First-principles data

1. α-AuTi: PBEsol phonon-limited basal-plane resistivity at 300 K 12.52 micro-ohm cm, c-axis electron-phonon resistivity at 300 K 29.72 micro-ohm cm, EPC constant λ 0.229, electron mean free path λ (300 K) 9.135 nm
2. yttrium cadmium arsenide (Y5CdAs4) (I4/m, tetragonal): r2SCAN net magnetization 0.00 Bohr magnetons per atom
3. L10 PtZn (P4/mmm): r2SCAN electronic DOS in a window of about ±0.2 eV centered on the Fermi energy 0.204 states/eV per atom, Fermi-surface average of vF 12.13 10⁵ m/s, Hill-averaged shear modulus GH 72.02 GPa, Hill Young's modulus EH 192.7 GPa, elastic stiffness constant C11 329.3 GPa, elastic stiffness constant C12 109.8 GPa
4. lutetium palladium germanide (LuPdGe) (P-62m, hexagonal): r2SCAN ΔEf -0.98 eV/atom
5. scandium aluminum nitride (ScAlN2) (P3m1, trigonal): WC computed Eg 3.18 eV
6. Ga2SbP (P-4m2): SCAN computed Eg 0.30 eV
7. CsKH2F4 (I422): PET-MAD-S 1.6 (machine-learned potential) maximum zone-centre vibrational frequency of the computational cell 1498 cm-1
8. AlB2-type tantalum diboride: PBEsol electronic DOS in a window of about ±0.2 eV centered on the Fermi energy 0.333 states/eV per atom, Fermi-surface average of vF 8.816 10⁵ m/s, Hill-averaged shear modulus GH 214.8 GPa, Hill Young's modulus EH 526.5 GPa, elastic stiffness constant C11 631.3 GPa, elastic stiffness constant C12 149.5 GPa; vs experimental value: shear modulus 228 GPa (powder), Young's modulus 550 GPa
9. nickel disilicide (Fm-3m, cubic), -0.75% uniaxial deformation along [001]: PBE volume per atom 13.4 Å³/atom; vs experimental value: unstrained NiSi2 (Fm-3m): volume 13.17 Å³/atom (diffraction)
10. scandium telluride (ScTe2) (Pa-3, cubic): PBE crystal density 5.51 g/cc, E_hull (compound itself excluded from the hull) 182 meV/atom, cohesion energy 3.83 eV/atom, density of states at the Fermi level 1.24 per eV per atom
11. zinc tin antimonide (I-42d, tetragonal): HSE06 computed minimum direct band gap 0.49 eV, crystal density 5.61 g/cc, E_hull (compound itself excluded from the hull) -40 meV/atom; vs experimental value: band gap 0.4 eV (chalcopyrite), density 5.752 g/cm³ (chalcopyrite, X-ray)
12. famatinite Cu3SbS4 (I-42m, tetragonal), under an applied pressure of 12 GPa: r2SCAN electronic DOS in a window of about ±0.2 eV centered on the Fermi energy 0.056 states/eV per atom
13. NaLaBe4N4 (I422): an optimally tuned hybrid (PBE-based) short-range HFX fraction αSR (tuned) 22.9 %, spread of the Wannier function used for tuning 1.56 Å²
14. Ag4Pb2SiGeS8 (C2): MACE-MPA-0 (machine-learned potential) ΔEf -0.26 eV/atom
15. ScPd2Sn intermetallic (Fm-3m, cubic), in the unit cell of YPd2Sn: PBEsol electronic DOS in a window of about ±0.2 eV centered on the Fermi energy 0.520 states/eV per atom, Fermi-surface average of vF 4.915 10⁵ m/s, Hill-averaged shear modulus GH 24.14 GPa, Hill Young's modulus EH 66.37 GPa, elastic stiffness constant C11 102.2 GPa, elastic stiffness constant C12 81.27 GPa
16. SrMgTiO4 (P2/c): r2SCAN crystal density 4.06 g/cc, E_hull (compound itself excluded from the hull) 131 meV/atom, cohesion energy 5.98 eV/atom
17. rubidium potassium silver antimonide (RbK4AgSb2) (R-3m, rhombohedral): a learned potential, quasi-harmonic to first order, on a structure that the potential relaxed and DFT didn't mean linear thermal expansivity at 300 K calculated with a machine-learned force field (MLFF) 29.4 ppm/°C, thermodynamic Grüneisen parameter at 300 K computed with a machine-learned interatomic potential 1.39, MLIP-predicted isochoric thermal pressure coefficient at 300 K 1.53 MPa/K, linear thermal expansion coefficient along the a axis at 300 K from a machine-learning potential 34.0 ppm/°C, linear thermal expansion coefficient along the b axis at 300 K from a machine-learned potential 34.0 ppm/°C, axial thermal expansivity (1/c)(dc/dT) at 300 K from an ML potential 20.2 ppm/°C
18. SmZnPO (R-3m): r2SCAN elongation of the Wulff shape 1, particle flatness (Wulff model) 1.36, surface area fraction of the dominant form on the equilibrium crystal shape 68 %, weighted surface energy of the Wulff shape 0.64 J/m², energy of formation of a 5 nm nanocrystal -1.966 eV/atom, sphericity of the equilibrium crystal shape 0.83
19. scandium indium oxide (ScIn3O6) (R3, rhombohedral): PW91 (remark: doubtful) hole conductivity effective mass (directional harmonic mean) 2.004 m_e
20. Sr2ScAsO6 (P-3m1): r2SCAN volume per atom 12.3 Å³/atom
21. zinc hydroxide (R-3m, rhombohedral): r2SCAN+rVV10 net magnetization 0.00 Bohr magnetons per atom
22. vacancy-ordered double perovskite cesium tellurium iodide: optB86b-vdW volume per atom 44.1 Å³/atom
23. Hg3F2 (Cmce), start: r²SCAN: G₀W₀@r2SCAN minimum direct band gap Eg (G0W0 on r2SCAN) 2.75 eV, direct QP gap minus fundamental QP gap (G_0W_0 from r2SCAN) 0.89 eV
24. potassium palladium telluride (K2PdTe) (Cmcm, orthorhombic): r2SCAN+rVV10 volume per atom 30.4 Å³/atom